Computed values

Crystal & Symmetry & System & experiment & Theory & Result \\
\hline
CdGe$_{5}$Te$_{6}$ & R3m & ISPIN = 1 & - & r2SCAN+rVV10 & ΔE$_{f}$ -0.09 eV atom⁻¹ \\
AlRbSe$_{2}$ & C2/c & - & - & DD-r2SCANH with spin-orbit coupling & theoretical electronic band gap 4.74 eV \\
RbY2CuSe4 & Cmcm & - & - & r²SCAN & reaction energy for release of solid selenium 0.86 eV per Se atom; first-stage gravimetric selenium release capacity 6.1 % \\
ReNb$_{3}$ & Fm-3m & - & - & PBEsol & average volume per atom 16.5 Å3/atom \\
Al$_{3}$Cu$_{3}$Co & R3m & +2.4% biaxial (0001) strain at constant perpendicular cell length & - & PBEsol & magnetization M 0.09 μ_B/atom \\
RbSnIO6 & P312 & - & - & PBE & magnetization M 0.00 μ_B/atom \\
AcHO & F-43m & - & - & HSE06 & theoretical minimum direct band gap 5.05 eV \\
B2 AgMg & Pm-3m & - & volume 17.64 Å³/atom (diffraction) & PBEsol & average volume per atom 17.7 Å3/atom \\
YPbCl$_{5}$ & P-1 & - & - & r2SCAN+rVV10 & average volume per atom 25.1 Å3/atom \\
orthorhombic palladium disulfide & Pbca & isolated sheet, 2-layer slab & - & rVV10 & energy of cleavage 0.51 J m⁻² \\
LuOsC & P4/mmm & - & - & r2SCAN+rVV10 & max. plasma freq. 9.48 eV; ω$_{p}$,max/ω$_{p}$,mid 2.3 \\
NaNiRuO4 & P2/c & - & - & r2SCAN+U & theoretical density 4.83 g/cm^3; decomposition energy (negative if stable) 47 meV atom⁻¹ \\
NiPdCoMn & Pmm2 & +4.5% biaxial (001) strain at constant perpendicular cell length & - & PBEsol & density of states within about 0.2 eV of the Fermi energy 0.838 states/eV per atom; average v$_{F}$ 2.861 10⁵ m/s; near-E$_{F}$ spin polarization -55.18 %; maximum site-projected spin moment 3.523 μB; E$_{strain}$ 59.98 meV atom⁻¹; avg. in-plane stress (+ = tension) 15.77 GPa \\
rutile titanium dioxide & - & In$_{Ti}$, 1 of 8 replaced & - & PBEsol & ΔE$_{sub}$ 6.49 eV \\
rubidium metaarsenite & I-4 & temperature: 300 & - & r²SCAN & Λ$_{50}$ at room temperature (phonon BTE, r2SCAN) 15.8 nm \\
A15 Ta$_{3}$Sb & - & - & - & LDA & ΔE$_{f}$ -0.16 eV atom⁻¹ \\
PbHg$_{3}$Mg$_{4}$ & Im-3m & - & - & PBEsol with the coupling to phonons & γ 11.10 mJ/(mol K²) \\
omega-phase titanium & - & at 12 GPa & - & LDA & minimum optical phonon frequency ω$_{min}$ at the Γ point (imaginary modes negative) 136.0 cm^-1 \\
zinc aluminate spinel & - & +2.4% uniaxial deformation along [001], cell otherwise fixed & - & HSE06@PBE & theoretical E$_{g}$^dir 5.740 eV \\
beryllium hydride & I-42d & - & - & PBE & theoretical electronic band gap 4.73 eV \\
(C2H5N2S2)(SCN) & P1 & - & - & r2SCAN+D4 & average volume per atom 15.1 Å3/atom \\
rock-salt YSe & Fm-3m & - & - & LDA & ΔE$_{f}$ -1.92 eV atom⁻¹ \\
CdGeO3 perovskite & Pnma & - & - & r²SCAN & Fröhlich electron–LO-phonon coupling constant α for the conduction band 1.11; large-polaron binding energy E$_{p}$ (electrons) 80.1 meV; Fröhlich α$_{h}$ 3.15; binding energy of the large hole polaron 234.3 meV; mean LO-phonon energy E$_{LO}$ 71 meV; optical dielectric constant entering the Fröhlich polaron model 4.58 \\
Ga$_{2}$YN$_{3}$ & Immm & - & - & WC & minimum optical phonon frequency ω$_{min}$ at the Γ point (imaginary modes negative) -194.9 cm^-1 \\
Fe$_{2}$KS$_{3}$ & Cmcm & - & density 3.1 g/cm³ (rasvumite) & r²SCAN & theoretical density 2.75 g/cm^3; cohesive energy E$_{c}$ 3.90 eV atom⁻¹ \\
IrOsHfY & P4mm & - & - & PBE & magnetization M 0.00 μ_B/atom \\
GaCaN & P4/nmm & - & - & PBEsol & smallest principal value of the phonon-limited resistivity tensor at room temperature 9.71 μΩ·cm; ratio of the largest to the smallest principal resistivity 6.40; phonon contribution to the electrical resistivity at 77 K (Ziman formula) 2.14 μΩ·cm; temperature coefficient of the phonon-limited resistivity at room temperature 0.38 % per K; τ$_{Drude}$(300 K) 20.8 fs; DFT-PBEsol intraband plasma frequency 4.18 eV \\
WIrO$_{5}$ & Amm2 & (010) surface plane, 9.8 Å thick layer & - & PBEsol & specific surface energy 0.85 J m⁻² \\
tungsten sulfoselenide & P-6m2 & Cl$_{Se}$ (site 1 of 2), 8.33% Cl substitution & WSeS (P3m1): optical gap 1.84 eV (film, 1 layer, photoluminescence band centre) & LDA & theoretical maximum gap around the Fermi energy 0.234 eV; theoretical E$_{LUMO}$ − E$_{HOMO}$ 0.000 eV \\
WMo$_{7}$ & Im-3m & -3% axial strain in the [001] direction & - & r2SCAN+rVV10 & density of states within about 0.2 eV of the Fermi energy 0.505 states/eV per atom \\
CaPb3Se4 & Pm-3m & - & - & PBE & ΔE$_{f}$ -0.92 eV atom⁻¹ \\
ringwoodite (magnesium orthosilicate) & - & +1.6% axial strain in the [001] direction & unstrained Mg2SiO4 (forsterite, Pnma): thermal conductivity 5.1 W/(m K) (average value), thermal conductivity 5.06 W/(m K) (293 K), thermal conductivity 3.3 W/(m K) (ceramic) & PBEsol & minimum optical phonon frequency ω$_{min}$ at the Γ point (imaginary modes negative) 193.6 cm^-1; average lattice thermal conductivity at room temperature 28.24 W/(m·K); 300 K lattice thermal conductivity (LTC) transverse to the c axis 29.26 W/(m·K); lattice thermal conductivity in the c direction at room temperature 26.22 W/(m·K); Tr(κ$_{L}$)/3 at room temperature with zero isotopic mass variance 29.00 W/(m·K) \\